First-principles data

compound & symmetry & method & remark & result & experiment \\
\hline
monoclinic F$_4$I$_2$Os & C2/m, no. 12 & r2SCAN & - & largest atomic moment 1.21 μB; magnetisation 0.15 T; lead of parallel spins over the best other order 1.3 meV per magnetic atom & - \\
monoclinic GeLiMn & P2$_1$/m, no. 11 & r2SCAN & - & largest atomic moment 3.73 μB; magnetisation 0.00 T; size of the spin polarisation at Fermi level 0.0 %; lead of parallel spins over the best other order -162.7 meV per magnetic atom & - \\
rutile-type vanadium(II) fluoride & - & PBE & - & largest atomic moment 2.22 μB; magnetisation 0.00 T; lead of parallel spins over the best other order -23.4 meV per magnetic atom & - \\
monoclinic AgAs$_2$CaFe & P2$_1$/c, no. 14 & r2SCAN & - & largest atomic moment 3.20 μB; magnetisation 0.00 T; lead of parallel spins over the best other order -328 meV per magnetic atom & - \\
rhombohedral Ba$_2$PtRh$_3$ & R$\bar{3}$m, no. 166 & r²SCAN+rVV10 & the magnetic order is undecided & largest atomic moment 0.19 μB; magnetisation 0.05 T; size of the spin polarisation at Fermi level 38 %; lead of parallel spins over the best other order 1.3 meV per magnetic atom & - \\
tetragonal F$_4$LiMn & I4$_1$md, no. 109 & r2SCAN & - & largest atomic moment 3.25 μB; magnetisation 0.70 T; lead of parallel spins over the best other order 4 meV per magnetic atom & - \\
orthorhombic CoLiMnO$_4$ & Imma, no. 74 & PBE & - & largest atomic moment 2.43 μB; magnetisation 0.00 T; lead of parallel spins over the best other order -5 meV per magnetic atom & - \\
Cd2Mn5Fe2S10 & C2 & r²SCAN+rVV10 & - & largest atomic moment 4.07 μB; magnetisation 0.42 T; lead of parallel spins over the best other order -303.4 meV per magnetic atom & - \\
monoclinic CuLa$_2$O$_6$Ti & P2$_1$/c, no. 14 & r2SCAN & - & largest atomic moment 0.54 μB; magnetisation 0.00 T; lead of parallel spins over the best other order -109.9 meV per magnetic atom & - \\
MnInO3 & P63cm & r2SCAN & - & largest atomic moment 3.17 μB; lead of parallel spins over the best other order -72 meV per magnetic atom & ordered moment = 3.25 μB (hexagonal manganite, for Mn, 1.5 K, neutron powder diffraction) \\
Cs5CoCl4F4 & Pm & r2SCAN & - & largest atomic moment 2.97 μB; magnetisation 0.00 T; lead of parallel spins over the best other order -63 meV per magnetic atom & - \\
hexagonal AuBaLa & P6$_3$mc, no. 186 & r²SCAN+rVV10 & - & largest atomic moment 0.05 μB; magnetisation 0.02 T; size of the spin polarisation at Fermi level 27 % & - \\
trigonal BaLi$_6$Zn$_2$ & P$\bar{3}$m1, no. 164 & r2SCAN & - & largest atomic moment 0.10 μB; magnetisation 0.01 T; size of the spin polarisation at Fermi level 3 %; lead of parallel spins over the best other order 36 meV per magnetic atom & - \\
NiRhF6 & R-3 & r2SCAN & - & largest atomic moment 1.77 μB; magnetisation 0.37 T; lead of parallel spins over the best other order 12 meV per magnetic atom & - \\
rhombohedral LaMg$_2$Ni$_9$ & R$\bar{3}$m, no. 166 & r2SCAN & - & largest atomic moment 0.45 μB; magnetisation 0.23 T; size of the spin polarisation at Fermi level 50 %; lead of parallel spins over the best other order 12 meV per magnetic atom & - \\
K6Ni5Mn6O23 & P1 & r²SCAN+U & the magnetic order is undecided & largest atomic moment 2.65 μB; magnetisation 0.00 T; lead of parallel spins over the best other order -3 meV per magnetic atom & - \\
CaEu2BN3 & P4/mmm & r2SCAN & - & largest atomic moment 6.51 μB; magnetisation 1.50 T; size of the spin polarisation at Fermi level 100 %; lead of parallel spins over the best other order 3 meV per magnetic atom & - \\
rhombohedral FeGd$_2$Ir$_3$ & R$\bar{3}$m, no. 166 & PBE & - & largest atomic moment 7.02 μB; magnetisation 1.27 T; size of the spin polarisation at Fermi level 4 %; lead of parallel spins over the best other order -39 meV per magnetic atom & - \\
orthorhombic BrCoSe & Pmmn, no. 59 & r²SCAN+rVV10 & the magnetic order is undecided & largest atomic moment 0.09 μB; magnetisation 0.00 T; size of the spin polarisation at Fermi level 56 %; lead of parallel spins over the best other order 1 meV per magnetic atom & - \\
triclinic Ge$_{11}$Mn$_6$O$_{28}$ & P$\bar{1}$, no. 2 & r²SCAN+U+rVV10 & the magnetic order is undecided & largest atomic moment 4.18 μB; magnetisation 0.00 T & - \\
hexagonal Ga$_2$Ni$_2$TiV & P6$_3$/mmc, no. 194 & r2SCAN & - & largest atomic moment 1.68 μB; magnetisation 0.00 T; size of the spin polarisation at Fermi level 0.0 %; lead of parallel spins over the best other order -30 meV per magnetic atom & - \\
monoclinic BaMnO$_2$ & C2/c, no. 15 & r²SCAN+U & - & largest atomic moment 3.64 μB; magnetisation 0.00 T; lead of parallel spins over the best other order -123 meV per magnetic atom & - \\
Ca3Fe2Si3O12 & Ia-3d & r²SCAN+U & - & largest atomic moment 4.07 μB; magnetisation 0.00 T; lead of parallel spins over the best other order -6 meV per magnetic atom & - \\
monoclinic Ge$_2$Li$_9$ & C2/m, no. 12 & r2SCAN & - & largest atomic moment 0.06 μB; magnetisation 0.07 T; size of the spin polarisation at Fermi level 82 %; lead of parallel spins over the best other order 7 meV per magnetic atom & - \\